Computed values

PdLi2Ge2 in I41/amd; DFT (PBEsol); electron-phonon resistivity at 300 K 16 micro-ohm cm
HfSe2S in P21/m, gap: HSE06, wavelength: 589, thickness: 500; r2SCAN+rVV10; calculated Kane energy at the minimum direct band gap 0.00 eV
Al2ZnIrRh2 in P-3m1; phonons alone in PBEsol, at 300 K; 300 K mean free path of conduction electrons 55.1 nm
Nb2TaTiC4 in I-4m2; DFT (r2SCAN); compression modulus 309 GPa
cubic diamond (C); GW (G0W0@PBEsol); calculated smallest direct gap 7.346 eV; vs experimental value: smallest direct gap 7.4 eV (diamond, single crystal, 300 K, type IIa, optical)
Al3B5N8 in Pmm2, at 2 GPa; HSE06@PBE; calculated smallest direct gap 4.303 eV
FeAl(BO3)2 in R-3; r2SCAN+U; enthalpy of formation -2.6 eV atom⁻¹
TiZrVN3 in I4mm; DFT (PBEsol); DOS near E_F (about ±0.2 eV) 0.550 states/eV per atom; shear modulus (VRH average) 157.0 GPa; Young's modulus (Voigt–Reuss–Hill average) 396.5 GPa; elastic stiffness c11 511.3 GPa; elastic stiffness c12 233.8 GPa; elastic stiffness c13 128.1 GPa
Au2Pd in Cmcm; linear response in PBEsol; electron-phonon coupling parameter λ_el-ph 0.08
SrLiIBr2 in P63/mmc; a symmetry test for piezoelectricity; highest thin-film figure of merit for energy harvesting (e31,f²/ε) 0.0 GPa; hydrostatic piezoelectric coefficient d_h 0.0 pC/N; max. piezoelectric shear coefficient d_shear 0.0 pC/N; k²_max (thickness-shear mode) 0.0 %
Pa5Bi3 in P63/mcm; r2SCAN+rVV10; enthalpy of formation -0.1 eV atom⁻¹
NiSe2 in Pa-3, keeping the NiP2 lattice; hybrid DFT (HSE06); calculated E_gap 0.0 eV
Sn2SSe3 in Pm, sheet, 1 layer; PBE+D3(BJ); cleaving energy 0.3 J/m2
rhombohedral SbI3 in R-3, two-dimensional (2D) nanosheet, 2 monolayers; PBE+D3(BJ); cleaving energy 0.2 J/m2
Cu2Ni4CrSi in I4/mmm; DFT (PBE); enthalpy of formation -0.1 eV atom⁻¹
LaY3N4 in Cmmm, +2% biaxial strain in the (001) plane, other dimensions held; PET-OMAD-S (machine-learned potential); elastic strain energy 13.68 meV per atom; average of the two in-plane principal stresses (tension taken as positive) 6.548 GPa
UNa2Te2O10 in C2/m; DFT (r2SCAN); D_calc 5.55 g/cm^3; formation energy ΔE_cp relative to the most competing phases 28 meV per atom; cohesion energy 4.57 eV atom⁻¹
ZrCo2Ge in Fm-3m; DFT (r2SCAN); maximum local magnetic moment 1.21 Bohr magnetons; volume magnetization μ_0M 0.42 T; absolute spin polarisation at the Fermi level 100 %; ferromagnetic stabilization energy relative to the lowest competing magnetic order 139.7 meV per magnetic atom
TaTlO2I2 in P4/mmm; r2SCAN+rVV10; enthalpy of formation -1.7 eV atom⁻¹
Al2InP3 in Cmc21, under biaxial strain of -2.25% in the (001) plane; GLLB-SC; hole conductivity effective mass (directional harmonic mean) 0.421 m0
ordered Ga0.5Al0.5P0.5Sb0.5 in Pmm2, uniaxially strained by -1.2% along [010]; PET-OMat-S (machine-learned potential); elastic strain energy 1.205 meV per atom; uniaxial normal stress (compression negative) -1.234 GPa
PtAgKCl6 in R3; r2SCAN+rVV10; calculated E_gap 1.5 eV
Ga2InIr in P42/mnm; DFT (r2SCAN); total magnetic moment per atom 0.0 μB/atom
AuBa2N in P63/mmc; r2SCAN+rVV10; V/N 28 Å^3/atom
V2O5 in C2; DFT (r2SCAN); D_calc 3.34 g/cm^3; formation energy ΔE_cp relative to the most competing phases 40 meV per atom; cohesion energy 5.80 eV atom⁻¹; vs experimental value: V2O5 (Pmmn): cohesive energy 5.56 eV per atom; V2O5 (shcherbinaite, Pmmn): density 3.36 g/cm³ (synthetic)
antifluorite Na2Se in Fm-3m, under biaxial strain of +2% in the (110) plane; HSE06@PBE; calculated E_gap 2.8 eV
InTlSe2 in R3m, temperature: 600, doping: 19; scattering in proportion to the density of states in r2SCAN with spin-orbit coupling; Seebeck coefficient α at 600 K for 10¹⁹ cm⁻³ electron doping with relaxation time τ ∝ 1/DOS -273 μV K⁻¹; Seebeck coefficient α at n_h = 10¹⁹ cm⁻³ and T = 600 K with relaxation time τ ∝ 1/DOS 326 μV K⁻¹
zinc blende CdS in F-43m, under biaxial strain of -1% in the (111) plane; DFT (PBEsol); compression modulus 64 GPa; vs experimental value: unstrained CdS (P63mc): bulk modulus 59 GPa
Ca2HgN in R-3m; r2SCAN+rVV10; total magnetic moment per atom 0.0 μB/atom
LiC in Immm, at 2 GPa; DFT (PBEsol) (remark: without LO-TO splitting); top zone-centre optical mode 1897 cm-1; vs experimental value: LiC (Immm) at ambient pressure: highest zone-centre phonon 1872 cm⁻¹ (powder, Raman at room temperature)
KAgWCl6 in F-43m; SevenNet-0 (machine-learned potential); softest optical mode frequency at q = 0 (negative if unstable) -84.35 cm-1
stannite HgCu2GeS4; DFT (r2SCAN); enthalpy of formation -0.4 eV atom⁻¹